DFT results

We ran r2SCAN shifted to the HSE06 gap on grossite (monocalcium dialuminate) and found that its direct absorption onset at α = 1 μm⁻¹ is 6.44 eV, its computed absorption onset relative to the band gap is 0.26 eV, its direct absorption onset at α = 10 μm⁻¹ is 7.44 eV, its direct absorption coefficient at 589 nm is 0.00 per μm and its ideal solar cell efficiency for a 0.5 μm thick absorber with direct absorption only is 0.0 %.
We ran r2SCAN meta-GGA on SrCu₆Sb₂ (#123) and found that its elastic tensor component C11 is 141 GPa, its elastic tensor component C12 is 18.4 GPa, its elastic tensor component C13 is 48.9 GPa, its elastic tensor component C33 is 99.1 GPa, its elastic tensor component C44 is 25.6 GPa and its elastic tensor component C66 is 4.0 GPa.
We ran HISS on FeCo₃Pd₂ (#10) (lattice fixed to that of FeCo₃Ni₂) and found that its electronic density of states near the Fermi level (within about 0.2 eV) is 0.243 states/eV per atom, its spin polarization near the Fermi level is -28.81 % and its maximum spin magnetic moment on a single atom is 3.335 μ_B.
When Au₄Al (#87) is calculated with GGA-PBEsol, the volume per atom is 16.5 Å³ per atom. As measured, Au4Al (P213) has a volume of 16.59 Å³/atom (diffraction).
We ran PBEsol+DMFT on Cr₃Co (#223) (-0.8% axial strain in the [001] direction) and found that its maximum PM-phase persistent d-shell moment is 0.351 μ_B, its largest instantaneous d-shell moment m_inst is 1.990 μ_B and its mass enhancement m*/m is 1.468.
When PdAl2 (Fm-3m) (+2.25% shear strain between [110] and [001]) is calculated with HSE12, the computed E_gap is 0.00 eV.
When VCoNiIr (#47) is calculated with r2SCAN meta-GGA, the computed band gap including spin-orbit coupling is 0.00 eV.
We ran r2SCAN+D3(BJ)-ATM on SrLaAgSSe₂ (#63) and found that its hole effective mass mh* harmonically averaged over directions is 0.861 mₑ.
We ran GGA-PBEsol on V₄PdZn (#123) (lattice fixed to that of V₄NiZn) and found that its min. optical phonon freq. at Γ (imag. as negative) is 74.59 1/cm.
We ran r2SCAN meta-GGA on NbRhGa₂ (#123) (remark: metallic, and in good metals electrons carry most of the heat) and found that its bulk modulus divided by modulus of rigidity is 2.47, its longitudinal sound velocity is 5.48 km s⁻¹, its transverse acoustic velocity is 2.81 km s⁻¹, its average speed of sound is 3.15 km s⁻¹, its Debye temp. is 381 K and its κ_min is 1.0 W m⁻¹ K⁻¹.
When KTl₃In₂Br₆ (#12) is calculated with r2SCAN+rVV10, the first-neighbor distance r(K–Br) is 3.24 angstrom, the first-neighbor distance r(In–Br) is 3.27 angstrom and the first-neighbor distance r(Tl–Br) is 3.29 angstrom.
When Cs₂ScAgF₆ (#225) is calculated with HSE06 hybrid DFT, the computed E_gap is 5.72 eV.
We ran r2SCAN+rVV10 on a random alloy of Bi2Te2Se0.467S0.533 (R-3m) and found that its E_mix is 2.0 meV atom⁻¹, its regular-solution interaction parameter is 0.040 eV per shared site, its theoretical density is 7.46 g/cm3 and its (V − V_Vegard)/V_Vegard is -0.2 %.
We ran r2SCAN with HSE06 band edges on the point defect Zr_Y in yttrium cyanamide (#12) (in equilibrium with the host's decomposition products) (remark: further charges may be stable) and found that its energy of defect formation with the Fermi level at the gap centre is 1.46 eV.
We ran r2SCAN with HSE06 band edges on Mg on Al's site in La3MgAlS7 (P63) (in the growth that favours it most) (remark: further charges may be stable) and found that its energy of defect formation with the Fermi level at the gap centre is 0.39 eV.
We ran r2SCAN+rVV10 with HSE06 band edges on the point defect Dy_Cd in cadmium monosulfide (#186) (2b site (1/3, 2/3, 0.17)) (remark: 4f levels left out) and found that its (+1/0) level relative to the valence band maximum is 2.14 eV and its donor ionization energy (+1/0) is 0.03 eV.
We ran HSE06 hybrid DFT on MgZnSe2 (Pmn21) and found that its ε∞ is 5.06, its refractive index n is 2.25, its birefringence δ is 0.019, its optical reflectivity at photon energies below Eg is 0.148 and its electronic polarizability αe is 13.3 Å³ per formula unit.
We ran r2SCAN+U on BaCoP₂O₇ (#2) (calculated at 600 K) and found that its 50% quantile of the κL-weighted phonon frequency distribution for a 100 nm grain size is 54 1/cm and its 90% quantile of the κL-weighted phonon frequency distribution for a 100 nm grain size is 539 1/cm.
When Sc₂CoAuGa₄ (#38) is calculated with r2SCAN meta-GGA, the absorptive part of the interband relative permittivity at 0.5 eV is 42, the absorptive part of the interband relative permittivity at 0.75 eV is 26, the absorptive part of the interband relative permittivity at 1 eV is 27, the absorptive part of the interband relative permittivity at 1.25 eV is 27, the absorptive part of the interband relative permittivity at 1.5 eV is 26 and the absorptive part of the interband relative permittivity at 2 eV is 22.
When orthorhombic NaTaO3 (Pnma) is calculated with r2SCAN meta-GGA, the average on-site IFC (Na) is 46 N/m, the average on-site IFC (Ta) is 475 N/m and the average on-site IFC (O) is 216 N/m.
We ran r2SCAN with spin–orbit coupling on p-type transport in Hg₂GeSe₄ (#82) (remark: The undoped crystal's own electrons and holes change the coefficient by 10 μV/K or more up to 10¹⁹ per cm³ at 900 K, and the second set's often at heavier doping and lower temperature too. Those values hang on the gap, and on giving electrons and holes the same relaxation time. r2SCAN usually makes a gap too narrow. HSE06 gives these bands a gap of 1.14 eV) and found that its peak thermoelectric power factor per relaxation time at 300 K is 11 ×10¹⁰ W/(m K² s), its peak thermoelectric power factor per relaxation time at 600 K is 35 ×10¹⁰ W/(m K² s) and its peak thermoelectric power factor per relaxation time at 900 K is 58 ×10¹⁰ W/(m K² s).
We ran r2SCAN meta-GGA on Zr₉S₂ (#141) and found that its shear modulus is 54 GPa and its Young's modulus is 140 GPa.
When Li2SnSe3 (Cc) is calculated with r2SCAN+rVV10, the shear modulus is 12.4 GPa, the Young's modulus is 32.7 GPa, the Poisson ratio is 0.32, the theoretical density is 4.05 g/cm3, the bulk modulus (K) is 29.7 GPa and the elastic anisotropy index Aᵁ is 0.19. Measurements on Li2SnSe3 (monoclinic) find a density of 4.078 g/cm³ (single crystal, calculated from X-ray cell).
When ZrRhCoAl (F-43m) is calculated with rev-vdW-DF2 (remark: not the ground state), the electronic density of states near the Fermi level (within about 0.2 eV) is 0.576 states/eV per atom, the mean Fermi velocity ⟨vF⟩ is 3.149 10⁵ m/s, the spin polarization near the Fermi level is 25.61 % and the maximum spin magnetic moment on a single atom is 0.716 μ_B.